Calculated properties

At the GGA-PBEsol level, trigonal MnBi2O6 (P-31m, trigonal) (remark: not the ground state) shows a volume of 12.4 Å³ per atom. According to r2SCAN+rVV10, cubic AgTe2 (Pa-3, cubic) has a volume of 28.1 Å³ per atom. According to GGA-PBEsol, orthorhombic Ti3MoCo2Si3 (Amm2, orthorhombic) (+1% (001) biaxial strain) has a volume of 13.5 Å³ per atom. According to r²SCAN, monoclinic Zr5TiN4 (Cm, monoclinic) has a volume of 14.1 Å³ per atom. As measured, GeTe (Fm-3m) has a volume of 27.27 Å³/atom (diffraction). At the r²SCAN level, rhombohedral germanium monotelluride shows a volume of 28.0 Å³ per atom. According to r2SCAN+D3(BJ), In2Ga2SSe3 (R3m) has a volume of 26.1 Å³ per atom. According to HSE, orthorhombic Mg2Be3Se4Te (Imm2, orthorhombic) has a volume of 21.5 Å³ per atom. In the lab, La2O3 (Ia-3) shows a volume of 18.62 Å³/atom (diffraction). At the r²SCAN level, monoclinic La2O3 (lanthanum(III) oxide) (C2/m, monoclinic) shows a volume of 16.4 Å³ per atom.